Simulation summary

DFT-HSE06 gives SrCdTaN<sub>3</sub> (Cc, no. 9) a computed minimum direct band gap of 3.26 eV, a computed fundamental gap including spin–orbit effects of 2.95 eV, a density of 6.90 g/cm³ and a decomposition energy ΔE<sub>d</sub> (compound minus competing phases) of 92 meV/atom.
DFT-PBEsol predicts that MgDyAlPb<sub>2</sub> (P3m1, no. 156) has a lowest q = 0 optical phonon frequency ν<sub>opt</sub> (minus sign if imaginary) of 56.32 1/cm.
r2SCAN+rVV10 predicts that C<sub>3</sub>H<sub>7</sub>N<sub>3</sub>O<sub>5</sub> (C2/c, no. 15) has a mean Bader atomic volume of carbon of 3.9 Å^3, a mean Bader atomic volume of hydrogen of 2.0 Å^3, a mean Bader atomic volume of oxygen of 17.5 Å^3 and a mean Bader atomic volume of nitrogen of 12.7 Å^3.
DFT-r2SCAN gives Mg<sub>6</sub>IrPt<sub>5</sub> (P2/m, no. 10) a ħω_p (intraband, unscreened) of 6.02 eV, a smallest principal Drude plasma energy ħω_p of 5.53 eV, a lowest plasmon energy of 16.40 eV, a LSPR quality factor −ε′/ε″ (λ = 633 nm) of 0.71, a solar absorptance of an opaque sample of 30 % and a VLT (10 nm film) of 26 %.
DFT-r2SCAN gives Tl3AgBe2F8 (P-3m1) a formation energy relative to the convex hull of 2 meV/atom, an atomization energy per atom of 4.22 eV/atom, a density of 6.83 g/cm³ and a formation enthalpy with spin-orbit coupling of -2.484 eV/atom.
DFT-HSE06 gives TaVMn (Imma, no. 74) (remark: without LO-TO splitting) a highest Γ-point phonon frequency of 414 1/cm.
r2SCAN with HSE06 band edges predicts that Ag on Ga's site in zinc-blende GaAs (F-43m) (in the growth that favours it most) (remark: further charges may be stable) has an E<sub>f</sub>(q = 0, E<sub>F</sub> = E<sub>VBM</sub>) of 1.89 eV, an E<sub>f</sub>(q = -1, E<sub>F</sub> = E<sub>VBM</sub>) of 2.14 eV and an E<sub>f</sub>(q = -2, E<sub>F</sub> = E<sub>VBM</sub>) of 2.77 eV.
DFT-r2SCAN predicts that Ca<sub>4</sub>Cr<sub>7</sub>Al<sub>51</sub> (P-3m1, no. 164) has a log-log slope of magnetic moment versus volume of 10.1 and a B of 81.2 GPa.
DFT-r2SCAN predicts that Bi<sub>5</sub>Ga<sub>2</sub>O<sub>12</sub> (C2/m, no. 12) has a DOS at E<sub>F</sub> of 0.33 per eV per atom.
r2SCAN+rVV10 gives KPbBiSe<sub>3</sub> (P2<sub>1</sub>/m, no. 11) a formation energy relative to the convex hull of 8 meV/atom, an atomization energy per atom of 3.28 eV/atom, a density of 6.43 g/cm³ and a formation enthalpy with spin-orbit coupling of -0.751 eV/atom.
r2SCAN+U gives Ba<sub>3</sub>NiIr<sub>2</sub>O<sub>9</sub> (P6<sub>3</sub>/mmc, no. 194) an rms displacement of O along c at 298 K of 0.098 Å and a r.m.s. amplitude of thermal vibration of O transverse to the c-axis at T = 298 K of 0.095 Å.
r2SCAN+rVV10 predicts that La<sub>4</sub>RhSe<sub>2</sub>S (P2/m, no. 10) has a selenium 4p occupation number per atom of 4.5, a mean energy of the filled selenium 4p states measured from the Fermi level of -4.06 eV, a sulfur 3p occupation number per atom of 4.5 and a mean energy of the filled sulfur 3p states measured from the Fermi level of -4.43 eV.
DFT-r2SCAN gives the CaMgO<sub>2</sub> (102) surface (Pnma, no. 62) a specific surface energy of 1.20 J m-2.
r2SCAN+rVV10 gives a Te atom occupying an I lattice site (site 2 of 4) in MoI<sub>3</sub> (Pmmn, no. 59) (1 in 24) a cell parameter a of 6.513 Å, a b of 12.31 Å, a lattice constant c of 7.133 Å, a ⟨d⟩ from the doped site to its 2 NNs of 2.665 Å and an atomic volume change ΔΩ/Ω<sub>0</sub> of -0.564 %.
DFT-r2SCAN predicts that CdIn<sub>4</sub>P<sub>4</sub>Se (R3m, no. 160) (+3.6% shear strain between [1-100] and [11-20]) has a lowest q = 0 optical phonon frequency ν<sub>opt</sub> (minus sign if imaginary) of 32.44 1/cm.
r2SCAN + SOC gives CrRhIr<sub>6</sub> (P4/mmm, no. 123) a m<sub>orb</sub>(Cr) for M ∥ c of 0.057 μB and a Cr orbital moment for magnetization along the a axis of 0.072 μB.
r2SCAN + SOC predicts that Cd<sub>3</sub>BeO<sub>4</sub> (Pmn2<sub>1</sub>, no. 31) (remark: The undoped crystal's own electrons and holes change the coefficient by 10 μV/K or more up to 10¹⁹ per cm³ at 900 K, and the second set's often at heavier doping and lower temperature too. Those values, of which some even have their sign reversed, hang on the gap, and on giving electrons and holes the same relaxation time. r2SCAN usually makes a gap too narrow. HSE06 gives these bands a gap of 1.84 eV) has a carrier concentration n = p in the undoped material at 600 K of 1.1e+16 cm^-3 and a carrier concentration n = p in the undoped material at 900 K of 4.3e+17 cm^-3.
DFT-r2SCAN predicts that Sc<sub>3</sub>RhAu<sub>2</sub> (P4/mmm, no. 123) has an elastic constant C<sub>11</sub> of 159 GPa, an elastic constant C<sub>12</sub> of 115 GPa, an elastic constant C<sub>13</sub> of 103 GPa, an elastic constant C<sub>33</sub> of 178 GPa, an elastic constant C<sub>44</sub> of 48.6 GPa and an elastic constant C<sub>66</sub> of 47.4 GPa.
PET-MAD-S 1.6 (machine-learned potential) predicts that CaSiN<sub>2</sub> (I-42d, no. 122) has a lowest q = 0 optical phonon frequency ν<sub>opt</sub> (minus sign if imaginary) of 146.0 1/cm.
rev-vdW-DF2 predicts that Mg2CdHgSe4 (I-4) has an energy of mixing ΔE<sub>mix</sub> (reference states: MgHgSe<sub>2</sub> and MgCdSe<sub>2</sub>, both in space group I-42d) of 0.317 meV/atom.
In experiments on CrCo2Ga (Fm-3m), the volume is 12.23 Å³/atom (diffraction). DFT-r2SCAN gives CrCo<sub>2</sub>Ga (I4/mmm, no. 139) an atomic volume of 11.4 Å^3/atom.
HSE06 + SOC predicts that holes in CsB<sub>3</sub>O<sub>5</sub> (P2<sub>1</sub>2<sub>1</sub>2<sub>1</sub>, no. 19) (remark: The holes are so heavy that they may hop rather than move in bands, which the calculation assumes) has a (S²σ/τ)_max at T = 300 K of 6.7 ×10¹⁰ W/(m K² s), a (S²σ/τ)_max at T = 600 K of 8.3 ×10¹⁰ W/(m K² s) and a (S²σ/τ)_max at T = 900 K of 8.0 ×10¹⁰ W/(m K² s).
DFT-PBEsol predicts that the ScIrCoGa (110) surface (F-43m, no. 216) (6.4 Å film) has an average nearest-neighbor distance ⟨d<sub>NN</sub>⟩ of 2.521 Å, a distance between the top and bottom atomic planes of the slab of 4.605 Å and a closest atom–atom distance of 2.376 Å.
DFT-r2SCAN predicts that SrSnV<sub>2</sub>O<sub>8</sub> (C2/c, no. 15) (at 600 K) has a median free path ℓ of the phonons that carry heat of 3.1 nm, a median group velocity of heat-carrying phonons of 2.5 km/s and a median τ<sub>ph</sub> (heat carriers) of 1.2 ps.
DFT-r2SCAN predicts that double perovskite Sr<sub>2</sub>AlTaO<sub>6</sub> (Fm-3m, no. 225) has a dimensionless Fröhlich parameter α (electrons) of 2.88, a Fröhlich polaron binding energy for electrons of 225.2 meV, a Fröhlich polaron mass for electrons of 1.857 m₀, a Fröhlich polaron coupling constant α<sub>h</sub> of valence-band holes of 3.62, a Fröhlich polaron binding energy for holes of 286.5 meV and a hole large-polaron effective mass of 4.118 m₀.
DFT-r2SCAN gives imiterite Ag<sub>2</sub>HgS<sub>2</sub> a maximum polar-mode LO frequency ω<sub>LO</sub> of 344 1/cm.
r2SCAN+rVV10 predicts that CsAgO(101) covered by WSe<sub>2</sub>(0001) has an interfacial work of separation of 0.180 J m-2, a shortest distance across the interface of 3.46 Å and a potential step due to the interface dipole of 1.32 eV.
r2SCAN+rVV10 gives CaWO<sub>4</sub>(001) covered by Hf<sub>3</sub>Ge(100) a shortest distance across the interface of 2.05 Å and a potential step due to the interface dipole of 0.17 eV.
DFT-HSE06 predicts that MgZr2Rh (P4mm) (at 3 GPa) (remark: without LO-TO splitting) has a highest Γ-point phonon frequency of 299 1/cm.
r2SCAN+rVV10 gives Na2U3Se8 (C2/m) an EFG V<sub>zz</sub> (Na) of 0.42 ×10²¹ V/m², an asymmetry parameter η of the Na EFG tensor of 0.88, a Na NQCC (absolute value) of 1.07 MHz and a highest zero-field quadrupole resonance frequency of the Na nuclei of 0.597 MHz.
r2SCAN with HSE06 band edges predicts that a F atom occupying an O lattice site in orthorhombic perovskite SrZrO<sub>3</sub> (Pnma, no. 62) (site 4c at 0.48 0.25 0.57, in the growth that favours it most) (remark: further charges may be stable) has a midgap formation energy of -1.24 eV.
DFT-r2SCAN predicts that a neutral Cr vacancy defect in CrMn<sub>2</sub>Al (P4/mmm, no. 123) (32-atom cell, from the pure elements) (remark: doubtful) has a defect formation energy of 1.05 eV.